DFT results

With HSE06@PBE, we obtain for KYS2 (R-3m) (-0.75% biaxial strain in the (0001) plane) a calculated E$_g$ of 3.30 eV. In the lab, KYS2 (R-3m) shows an optical gap of 4.01 eV (at room temperature, from photoluminescence excitation spectra, on an Eu-doped single crystal).

With GW (G₀W₀@PBE), we obtain for TiSiC2 (P-4m2) a calculated E$_g$ of 1.18 eV.

Calculations on cubic Si$_2$Sn (Fm$\bar{3}$m) with rev-vdW-DF2 yield a calculated E$_g$ of 0.00 eV.

Calculations on MnMoO4 (I41md) with r2SCAN+U yield a calculated E$_g$ of 0.00 eV.

With r²SCAN, we obtain for orthorhombic GeHf$_3$O$_8$ (Immm) a calculated E$_g$ of 2.91 eV.

With PBE, we obtain for CaC2-type barium peroxide (-1.5% uniaxial strain along [110]) a calculated E$_g$ of 2.33 eV.

With HSE06, we obtain for cubic F$_6$PaTl (Fm$\bar{3}$m) a calculated E$_g$ of 4.83 eV.

With an optimally tuned hybrid with spin-orbit coupling, we obtain for rhombohedral strontium plumbate (R3c) a calculated E$_g$ of 1.53 eV. Experimentally, SrPbO3 (Pnma) has a band gap of 1.76 eV (optical).

Calculations on trigonal IO$_2$Pa (P$\bar{3}$m1) with HSE06 yield a calculated E$_g$ of 1.72 eV.

Calculations on tetragonal Cs$_4$Pb$_4$Sn$_5$ (I4mm) with r²SCAN yield a calculated E$_g$ of 1.64 eV.

With PBE, we obtain for CeOs2B2 (Fddd) a calculated E$_g$ of 0.00 eV.

With PBE0@PBE, we obtain for nordenskiöldine (B$_2$CaO$_6$Sn) a calculated E$_g$ of 6.59 eV.

Calculations on tetragonal B$_2$NP (I$\bar{4}$2d) (+1.5% biaxial strain in the (110) plane, other dimensions held) with GLLB-SC yield a calculated E$_g$ of 3.56 eV.

Calculations on rutile ZnF2 (P42/mnm) with HSE06 yield a calculated E$_g$ of 6.07 eV. Experiment gives ZnF2 (P42/mnm) a band gap of 7.0 eV.

With HSEsol, we obtain for orthorhombic As$_2$Ca$_2$Cd (Cmc2$_1$) a calculated E$_g$ of 1.58 eV. Experimentally, it has a band gap of 1.0 eV (UV/vis absorption).

Calculations on tetragonal Ba$_2$O$_5$Zr$_2$ (P4/mmm) with r²SCAN yield a calculated E$_g$ of 0.00 eV.